| Formula | Symmetry | Case | Method | Remark | Result | experiment |
|---|---|---|---|---|---|---|
| V2O3 | Ibca, no. 73 | - | r2SCAN+U | - | volume 10 Å³/atom | V2O3 (R-3c): volume 9.86 Å³/atom (diffraction) |
| LiP5 | Pna21, no. 33 | - | DFT-r2SCAN | - | mean longitudinal polar phonon 21 meV | - |
| L12 MnNi3 | - | uniaxial [110] strain of -2% | PBEsol+DMFT | - | largest lasting moment of a d shell in the paramagnet 3.411 μB; largest instantaneous moment of a d shell 3.597 μB | - |
| HfCo2 on 3C-SiC(001) | - | - | DFT-r2SCAN | - | interface energy 1.72 J/m² | - |
| Al3NP2 | P3m1, no. 156 | (0001) biaxial strain, ε = -3% | DFT-r2SCAN | - | lowest optical phonon at the zone centre (negative if imaginary) 94.90 cm⁻¹ | - |
| Ta2NiIrPt2Zn2 | C222 | +0.8% biaxial strain in the (001) plane | r2SCAN+rVV10 | - | density of states within about 0.2 eV of the Fermi level 0.581 states/eV per atom; energy relative to the unstrained cell 2.452 meV/atom; mean in-plane stress, positive in tension 3.380 GPa | - |
| SrMg2ZnSn | I4mm, no. 107 | - | DFT-r2SCAN | - | quadrupole coupling size (Mg) 2.50 MHz; highest NQR line (Mg) 0.666 MHz; field gradient Vzz (Zn) -3.20 ×10²¹ V/m²; field gradient's asymmetry (Zn) 0.00; quadrupole coupling size (Zn) 9.44 MHz; highest NQR line (Zn) 2.83 MHz | - |
| LiIrTl2H6 | P-3m1, no. 164 | - | DFT-r2SCAN | - | energy above hull 8 meV/atom; cohesive energy 2.86 eV/atom; density 7.61 g/cm³; formation energy with spin-orbit coupling -0.144 eV/atom | - |
| HgTe | P3221, no. 154 | uniaxial [0001] strain of -1.2% | HSE03 | - | calculated band gap 1.2 eV | unstrained HgTe (F-43m): band gap 0.0 eV (300 K) |
| Mg2SnSiAs4 | I-4, no. 82 | antimony atom occupying a tin lattice site | r2SCAN+rVV10 with HSE06 band edges | - | emission width at 300 K (hole capture at charge 0) 0.25 eV | - |
| Sr2MnGe2OS6 | P-421m, no. 113 | FM | r2SCAN+rVV10 | - | net magnetic moment 0.4 μB/atom | - |
| TiV4Cr | P4/mmm, no. 123 | - | DFT-r2SCAN | - | nearest neighbours (V–Cr) 2.55 Å; nearest neighbours (V–V) 2.65 Å; nearest neighbours (Ti–V) 2.72 Å | - |
| SrFe2OS2 | Pmmn | - | DFT-r2SCAN | - | rms displacement at 298 K (O, a) 0.104 Å; rms displacement at 298 K (O, b) 0.090 Å; rms displacement at 298 K (O, c) 0.106 Å; rms displacement at 298 K (S, a) 0.092 Å; rms displacement at 298 K (S, b) 0.099 Å; rms displacement at 298 K (S, c) 0.094 Å | - |
| TaCoNiAl | F-43m, no. 216 | - | EAM (force field) | - | volume 14 Å³/atom | - |
| Mg2CdZnO4 | Pmmm | - | PBEsol+D3 | - | volume 10 Å³/atom | - |
| RbK2PuBr6 | P21/c | - | r2SCAN+U | - | volume 39 Å³/atom | - |
| Na2UGeSe4 | P2/m | - | r2SCAN+rVV10 shifted to the HSE06 gap | - | calculated onset above band gap 0.32 eV; onset of direct absorption at 10 per μm 2.44 eV; direct absorption at 589 nm 0.92 per μm; efficiency of an ideal solar cell 0.5 μm thick by direct absorption 17.4 % | - |
| Y6Bi3Sb2Te | C2/m, no. 12 | - | r2SCAN+rVV10 | - | states at the Fermi level per eV per atom of its element (Y 4d) 0.31; states at the Fermi level per eV per atom of its element (Bi 6s) 0.001; states at the Fermi level per eV per atom of its element (Bi 6p) 0.060; states at the Fermi level per eV per atom of its element (Sb 5s) 0.001; states at the Fermi level per eV per atom of its element (Sb 5p) 0.052; states at the Fermi level per eV per atom of its element (Te 5s) 0.002 | - |
| chalcopyrite CaGeN2 | - | - | DFT-r2SCAN | - | strongest infrared line 559 cm-1; strongest infrared line's intensity 1957 km/mol; total infrared intensity 4073 km/mol; highest polar longitudinal frequency 822 cm-1 | - |
| BaMo3O10 | P21/c, no. 14 | - | DFT-HSE06 | - | calculated band gap 3.8 eV | - |
| Fm-3m TaC(100) on C2/c LuNbO4(110) | - | - | r2SCAN+rVV10 with HSE06 band edges | this method failed a lab check: a barrier's change between two metals on one substrate | electron barrier 1.09 eV; hole barrier 4.11 eV | - |
| InSbTe2 | R3m, no. 160 | - | r2SCAN+rVV10 | - | wavelength (dip in reflectance) 520 nm; reflectance (dip in reflectance) 64 % | - |
| Sr4Pd4O11 | Pm, no. 6 | - | DFT-r2SCAN | - | elastic constant (C44) 47.1 GPa; elastic constant (C55) 83.9 GPa; elastic constant (C66) 39.9 GPa; elastic constant (C15) -1.8 GPa; elastic constant (C25) -7.6 GPa; elastic constant (C35) 9.0 GPa | - |
| Sr2AuSb | Fm-3m, no. 225 | - | r2SCAN+rVV10 | - | elastic constant (C11) 90.3 GPa; elastic constant (C12) 19.1 GPa; elastic constant (C44) 20.6 GPa | - |